[DFT (r2SCAN)] CaLaNi10 (Pmmm): worst-axis ρ0λ = 15.4 ×10⁻¹⁶ Ω m², transport spin polarisation = 15 %
[DFT (r2SCAN)] NpRh2Ge2 (I4/mmm, #139): E_f = -0.83 eV/atom
[r2SCAN+rVV10 with HSE06 band edges] Lu2O3(110) (Ia-3)/HfO2(100) (P4_2/nmc) interface: valence band offset of the film with respect to the substrate = 0.0830 eV, conduction band offset of the film with respect to the substrate = -0.505 eV
[PBE+D3] beryllonite (NaBePO4): volume = 10.7 Å³/atom; vs measured: volume 10.65 Å³/atom (diffraction)
[DFT (r2SCAN)] Sr2NiPt3Ge4 (P-4m2, #115): unscreened intraband plasma energy = 4.60 eV, lowest unscreened intraband plasma energy over electric-field directions = 2.84 eV, energy of the lowest plasmon mode = 13.45 eV, plasmonic quality factor −ε1/ε2 at 633 nm = 0.74, percentage of solar radiation absorbed by an opaque slab = 36 %, VLT (10 nm film) = 38 %
[DFT (r2SCAN)] InAlBP3 (Pmn21): isotropic aggregate VP = 6.821 km s⁻¹, speed of sound (shear waves, polycrystal) = 3.961 km s⁻¹, θD from elastic constants = 493.3 K
[DFT (r2SCAN)] Cu2PdF8 (P21/c): E_f = -1.65 eV/atom
[DFT (r2SCAN)] LiPuO4 (P2_1/c, #14): hole effective mass along the b axis = 4.1 m0, m* of holes at 9° from the normal to (001) = 4.6 m0, hole band mass in a direction inclined at 9° to [100] = 11 m0
[DFT (r2SCAN)] TiNb2Zn6 (P6/mmm, #191): σ_abs/V for a small spherical nanoparticle in water at λ = 400–700 nm = 18 μm²/μm³, σ_abs/V for a small spherical nanoparticle in water at λ = 700–1350 nm = 4.9 μm²/μm³
[PET-OMAD-S (machine-learned potential)] VW2CN2 (C2), at 5 GPa (remark: without LO-TO splitting): top zone-centre optical mode = 743 1/cm
[r2SCAN with HSE06 band edges] clinopyroxene ZnSiO3 (C2/c), interstitial Si (remark: further charges may be stable): ε(2+/4+) − Ev = 3.01 eV, Ec − ε(2+/4+) = 2.53 eV, ε(0/2+) − Ev = 4.24 eV, Ec − ε(0/2+) = 1.30 eV
[DFT (r2SCAN)] Pr3Sb5O12 (I-43m, #217): one-dimensional r.m.s. amplitude of vibration of praseodymium atoms at 0 K = 0.034 Å, one-dimensional r.m.s. amplitude of vibration of antimony atoms at 0 K = 0.035 Å, one-dimensional r.m.s. amplitude of vibration of oxygen atoms at 0 K = 0.060 Å
[LDA+SOC] MgSc2GeO6 (P-3m1, #164), -1.6% isotropic strain within the (0001) plane: minimum optical phonon frequency ω_min at the Γ point (imaginary modes negative) = 26.40 1/cm
[DFT (LDA)] fluorite-type AuIn2: volume = 22.5 Å³/atom; vs measured: volume 22.91 Å³/atom (diffraction)
[DFT (r2SCAN)] Ba2TaNbO6 (Fm-3m, #225): isotropic aggregate VP = 6.424 km s⁻¹, speed of sound (shear waves, polycrystal) = 3.572 km s⁻¹, θD from elastic constants = 494.0 K
[DFT (r2SCAN)] Hf3CN2 (I4/mmm, #139): density of states within about 0.2 eV of the Fermi energy = 0.222 states/eV per atom, isotropically averaged Drude plasma energy = 6.683 eV, bare in-plane plasma frequency ωp,ab = 7.458 eV, c-axis unscreened plasma energy = 4.770 eV, (ρλ)_avg over directions = 10.72 10⁻¹⁶ Ω m², product of resistivity and electron mean free path in the ab plane = 8.786 10⁻¹⁶ Ω m²
[RS-DDH] C2N2O6S2 (C2/c, #15): calculated minimum direct band gap = 7.210 eV
[DFT (r2SCAN)] Sc4AsSe3 (R-3m, #166): net magnetization = 0.00 Bohr magnetons per atom
[DFT (r2SCAN)] K2Pd3S4 (Fddd, #70): effective mass of electrons along the crystallographic b axis = 0.81 m0, electron effective mass along the c axis = 0.96 m0, electron effective mass along the a axis = 1.9 m0
[hybrid DFT (HSE06)] β-Y2Si2O7, +0.75% isotropic strain within the (100) plane: calculated band gap = 6.59 eV
[r2SCAN+DMFT on the frontier bands at 600 K, paramagnetic] Ti2O3 (Immm, #71), bands: r2scan, kelvin: 600: frontier-band DMFT gap in the paramagnetic phase = 0.0 eV, persistent on-site moment m_loc with the frontier bands treated in DMFT = 0.40 μ_B; vs measured: Ti2O3 (corundum): band gap 0.1 eV (approximate, low-temperature semiconducting phase)
[r2SCAN + SOC] TiCo3Ir2Al2 (P-4m2, #115): Ir orbital moment for magnetization along the a axis = 0.020 μ_B
[r2SCAN+rVV10] Ba2MnTe2F2 (P-4m2): distance to the convex hull = 0.0 meV per atom, cohesive energy Ec = 4.71 eV/atom, density = 5.48 g cm⁻³, E_form (SOC) = -2.603 eV/atom
[DFT (r2SCAN)] GaGe2Bi (I-42d, #122), As-on-Ge substitution (AsGe), site fraction 1/16: ΔE_sub = -0.07 eV
[HSE06 + SOC] In0.25Ga0.75As/InAs on InP(001): conduction band offset of the second layer with respect to the first layer = -0.234 eV, valence band offset of the first layer with respect to the second layer = -0.0564 eV, calculated bandgap of the first layer = 0.609 eV, calculated bandgap of the second layer = 0.319 eV
[DFT (r2SCAN)] Ta2Pd9Ga (P4/mmm, #123): density of states within about 0.4 eV of the Fermi energy = 0.666 states/eV per atom
[r2SCAN+U shifted to the HSE06 gap] NiTcF6 (R-3, #148): E_onset (direct absorption, α = 1/μm) = 5.11 eV, calculated onset energy in excess of the band gap Eg = 0.89 eV, E_onset (direct absorption, α = 10/μm) = 5.99 eV, optical absorption coefficient for vertical transitions at a wavelength of 589 nm = 0.00 per μm, photovoltaic efficiency limit of a 0.5 μm film from direct optical transitions = 0.0 %
[DFT (r2SCAN)] Mg6Ag3Cd (P2_1/m, #11), (113) slab: work function Φ = 3.99 eV
[r2SCAN+U] La2ZnMoO6 (P-1, #2): magnitude of CQ(Zn) = 8.03 MHz, max. NQR freq. (Zn) = 2.14 MHz, principal EFG component Vzz at the Mo site = -9.89 ×10²¹ V/m², quadrupole asymmetry parameter for molybdenum = 0.14, magnitude of CQ(Mo) = 5.26 MHz, max. NQR freq. (Mo) = 1.57 MHz
[PET-OMAD-S+D3(BJ) (machine-learned potential)] Ga2CS (P-4m2, #115): E_f = -0.19 eV/atom
[optB88-vdW] CrCo5 (Cm, #8), (010) slab, 6.2 Å thick (remark: doubtful): density of states within about 0.2 eV of the Fermi energy = 1.386 states/eV per atom
[DFT (r2SCAN)] Ba7BrClF12 (P-6, #174): fluorine 2p occupation number per atom = 5.8, F 2p-band center vs. VBM (occupied states) = -1.93 eV